DFT (r2SCAN) predicts that CuPS3 in P42/mnm has a gap slope with pressure of -26.7 meV/GPa, a calculated gap slope with log volume of 0.72 eV, a calculated least direct gap slope with log volume of 0.72 eV and a hydrostatic bulk modulus of 27.1 GPa.
r2SCAN+rVV10 gives a film of chromium (110) on N-terminated antiperovskite-structured Ti₃AlN (001) a work of separation of 3.10 J/m², a work of adhesion (at most twice the metal's surface energy) of 3.10 J/m², a contact angle of 90.6 degrees and a spacing of 2.02 Å.
hybrid DFT (HSE06) predicts that Tl₂MgVF₆ in Fm-3m, cubic has a calculated band gap of 2.8 eV.
DFT (r2SCAN) gives ordered Hf₀.₅Ti₀.₅Sb₀.₅P₀.₅ in P6₃mc, hexagonal a resistivity times mean free path along worst axis of 51.5 ×10⁻¹⁶ Ω m².
DFT (r2SCAN) predicts that ordered Hf₀.₇₅Ti₀.₂₅Rh in P4/mmm, tetragonal has an absorption of a small sphere in water (400 to 700 nm) of 16 μm²/μm³ and an absorption of a small sphere in water (700 to 1350 nm) of 7.2 μm²/μm³.
r2SCAN+U predicts that LiCr2P3O10 in P21/m has a calculated band gap of 2.2 eV.
DFT (r2SCAN) predicts that Y₂PdPt₃Ge₄ in P-4m2, tetragonal has an electrons per atom (filled shells, Y 4d) of 2.0, a band centre from the Fermi level (filled shells, Y 4d) of -2.70 eV, an electrons per atom (filled shells, Pd 4d) of 9.3, a band centre from the Fermi level (filled shells, Pd 4d) of -3.64 eV, an electrons per atom (filled shells, Pt 5d) of 8.9 and a band centre from the Fermi level (filled shells, Pt 5d) of -4.25 eV.
DFT (r2SCAN) predicts that Ta₅Ga in Cmmm, orthorhombic has an absorption of a small sphere in water (400 to 700 nm) of 13 μm²/μm³ and an absorption of a small sphere in water (700 to 1350 nm) of 4.8 μm²/μm³.
r2SCAN+rVV10 predicts that amorphous As₁₁Te₂₈Se₆₁ (remark: a learned potential made the glass; this method failed its lab check; its conductivities tend to be low) has a Allen-Feldman thermal conductivity at 300 K of 0.138 W/(m K) and a thermal diffusivity at 300 K of 0.109 mm²/s.
DFT (r2SCAN) gives La5Ni6Ga11 in Cmmm a mean Bader basin volume (La) of 21.3 Å³, a mean Bader basin volume (Ni) of 15.7 Å³ and a mean Bader basin volume (Ga) of 18.4 Å³.
DFT (PBEsol) predicts that KZn₂AlS₄ in I-42m, tetragonal has a formation energy of -0.9 eV per atom.
DFT (r2SCAN) predicts that Hf6Ni2N in C2/m has a states at Fermi level with spin-orbit coupling of 0.69 per eV per atom and a cohesive energy with spin-orbit coupling of 6.26 eV/atom.
r2SCAN+rVV10 gives Pm-3m PdCu3(100) on P4/nmm BiOF(001) (remark: this method failed a lab check: work of separation) a work of separation of 1.08 J/m².
DFT (r2SCAN) predicts that Au₄InSb in Cm, monoclinic has a colour CIELAB (L*) of 86, a colour CIELAB (a*) of 2, a colour CIELAB (b*) of -1 and a colour CIELAB (C*) of 2.
dielectric-dependent PBE0 predicts that a-Sc₀.₆Mg₀.₄O₁.₃ in contact with gallium nitride (remark: a learned potential made the glass) has a calculated insulator gap of 6.054 eV.
r2SCAN+U predicts that W₁₇O₄₇ in P2/m, monoclinic has a shear modulus of 87 GPa.
DFT (r2SCAN) predicts that NiAgIr₆ in P4/mmm, tetragonal has a bulk modulus of 298 GPa.
rev-vdW-DF2 gives ScHI₂ in P6₃/mmc, hexagonal a net magnetic moment of 0.0 μB per atom.
DFT (r2SCAN) gives PtIrO₂ in R-3m, rhombohedral a net magnetic moment of 0.0 μB per atom.
r2SCAN+U gives K₂MgMnF₆ in Fm-3m, cubic an energy above hull of 1 meV/atom and a density of 3.31 g/cm³.
DFT (r2SCAN) predicts that CuP₃O₉ in Cc, monoclinic has a mean Bader basin volume (Cu) of 7.4 Å³, a mean Bader basin volume (P) of 2.8 Å³ and a mean Bader basin volume (O) of 15.1 Å³.
PET-OMAD-S (machine-learned potential) predicts that vacancy-ordered double perovskite Rb₂TiBr₆ has a formation energy of -1.6 eV per atom. In experiments on Rb2TiBr6 (Fm-3m), the formation enthalpy is -1517 kJ/mol, or -1.747 eV/atom.
a learned potential gives amorphous Si91Ti9 oxide a density of 2.226 g/cm³, a number density of 64.996 atoms/nm³ and a mean coordination of the cations of 4.019.
r2SCAN+rVV10 predicts that rhombohedral CaGa₂As₂ (11-20)/orthorhombic tetraindium tritelluride (010) has a work of separation of 0.51 J/m², a shortest distance across of 2.67 Å and an interface dipole of -0.45 eV.
r2SCAN+rVV10 gives monoclinic beryllium diphosphide (11-1)/trigonal hafnium disulfide (0001) a work of separation of 0.301 J/m², a shortest distance across of 2.24 Å and an interface dipole of -0.435 eV.
r2SCAN+rVV10 gives Rb3KCaCl6 in R-3c an energy above hull of 0.0 meV/atom, a cohesive energy of 3.69 eV/atom and a density of 2.67 g/cm³.
DFT (r2SCAN) predicts that HfCuZn₂ in Cmcm, orthorhombic has a states at the Fermi level of 0.43 per eV per atom.
hybrid DFT (HSE06) gives Ag3PbCl8 in Cm a sizes of the largest moments within atomic spheres (Ag) of 0.36 μB and a sizes of the largest moments within atomic spheres (Cl) of 0.29 μB.
DFT (r2SCAN) predicts that BaGeO₃ in P2₁2₁2₁, orthorhombic has an elastic constant (C11) of 97.3 GPa, an elastic constant (C12) of 48.3 GPa, an elastic constant (C13) of 33.0 GPa, an elastic constant (C22) of 96.9 GPa, an elastic constant (C23) of 35.3 GPa and an elastic constant (C33) of 80.0 GPa.
hybrid DFT (HSE06) gives NaUO4 in R-3m a volume of 13 Å³ per atom. In the lab, NaUO4 (R-3m) shows a volume of 13.28 Å³/atom (diffraction).
r2SCAN with HSE06 band edges gives the Al₃Ru/a-Al₂O₃ interface (remark: a learned potential made the glass; doubtful) a hole barrier of 4.75 eV.
hybrid DFT (HSE06) predicts that Zr₄N₃O in Cmmm, orthorhombic has a volume of 12 Å³ per atom.